Computed values

HfSn3O8 [No. 71]; DFT (PBEsol); mean bond length at the Hf site for 6-fold coordination: 2.072 Å
germanium difluoride [No. 92]; DFT (r2SCAN); net magnetic moment μ: 0.00 μB/atom
Zn2SnSe4 [No. 111]; hybrid DFT (HSE06); net magnetic moment μ: 0.00 μB/atom
LiRhF4 [No. 65]; DFT (r2SCAN); crystal density: 4.62 g/cc; E_compound − E_competing phases: 19 meV atom⁻¹; energy of cohesion: 4.02 eV atom⁻¹
ordered Si0.5Ge0.25Sn0.25 [No. 25], +2.25% biaxial strain parallel to (001); GFN1-xTB (tight binding); lowest optical-branch frequency at the BZ center (negative for an imaginary mode): 62.76 cm-1
orthorhombic CaTiO3 [Pnma]; r²SCAN+U; heat of formation: -3.46 eV atom⁻¹ [measured: formation enthalpy -1661 kJ/mol (perovskite, 298.15 K)]
NbMoSi4 [Cmmm]; DFT (PBEsol); lowest optical-branch frequency at the BZ center (negative for an imaginary mode): 181.7 cm-1; electron-phonon coupling constant λ: 0.218; electronic mean free path at T = 300 K: 12.52 nm
Co2ZrSi2 [No. 139], at 20 GPa; DFT (LDA); V/N: 11.9 Å3/atom
L10 PtZn [No. 123]; DFT (r2SCAN); heat of formation: -0.63 eV atom⁻¹
3R-WS2 [R3m], sheet, 3 layers; r²SCAN+D3(BJ); cleavage energy: 0.48 J/m^2
Ni5V2O8F4 [No. 12]; r²SCAN+rVV10; maximum on-site magnetic moment: 1.67 μ_B; volume magnetization μ0M: 0.00 T; energy change from FM to the most stable non-FM ordering: -11 meV per magnetic atom
B2 PdCu [No. 221], uniaxially strained by -1% along [110]; DFT (r2SCAN); lowest optical-branch frequency at the BZ center (negative for an imaginary mode): 209.7 cm-1
KCdP [No. 129]; HSEsol; calculated min. direct gap: 1.27 eV; crystal density: 4.04 g/cc; E_compound − E_competing phases: -99 meV atom⁻¹
ErAlO3 [Pnma]; DFT (r2SCAN) (remark: without LO-TO splitting); highest phonon wavenumber at q = 0 (without LO–TO splitting): 738 cm-1
ordered Si0.5Sn0.5 [No. 166]; RPBE; electronic density of states near the Fermi level (within about 0.2 eV): 0.205 states/eV per atom; average Fermi velocity: 4.402 10⁵ m/s
Rb2BaSnPo4 [No. 121]; hybrid DFT (HSE06); calculated E_gap: 1.27 eV
alpha-VO(SO4) [P4/n]; r²SCAN+U+rVV10 (remark: the magnetic order is undecided); maximum on-site magnetic moment: 0.73 μ_B; volume magnetization μ0M: 0.15 T; energy change from FM to the most stable non-FM ordering: 0.0 meV per magnetic atom
ordered TaSe1.5S1.5 [No. 11]; vdW-DF3-opt2; V/N: 20.0 Å3/atom
copper scandium oxide [No. 166]; PET-OMAD-S (machine-learned potential); V/N: 10.5 Å3/atom [measured: CuScO2 (P63/mmc): volume 12.74 Å³/atom (290 K, diffraction)]
ordered BaGe2.5Si1.5O9 [No. 174]; the Bethe-Salpeter equation (on r²SCAN's bands); total oscillator strength of the lowest bright exciton: 0.96 per nm³; ΔEST: 211.2 meV; f_osc (first bright exciton, optimal polarization): 1.4 per nm³; BSE binding energy of the lowest singlet exciton: 0.767 eV; energy offset ΔE of the lowest optically bright exciton from the lowest singlet state: 355 meV; energy of the first non-dark singlet exciton relative to the lowest singlet: 52 meV
KSnVO4 [No. 198]; r²SCAN+rVV10; heat of formation: -2.11 eV atom⁻¹
Ba2CdO2S [No. 160]; DFT (r2SCAN); crystal density: 5.37 g/cc; E_compound − E_competing phases: 29 meV atom⁻¹; energy of cohesion: 4.45 eV atom⁻¹
ordered SnS1.4Se0.6 [No. 8], 2D sheet, layer count 1; PET-OMAD-S+D3(BJ) (machine-learned potential); cleavage energy: 0.52 J/m^2
LuB2C2 [I4/mcm]; DFT (r2SCAN); crystal density: 7.54 g/cc; E_compound − E_competing phases: 47 meV atom⁻¹; energy of cohesion: 6.85 eV atom⁻¹; total DOS at the Fermi energy: 0.17 per eV per atom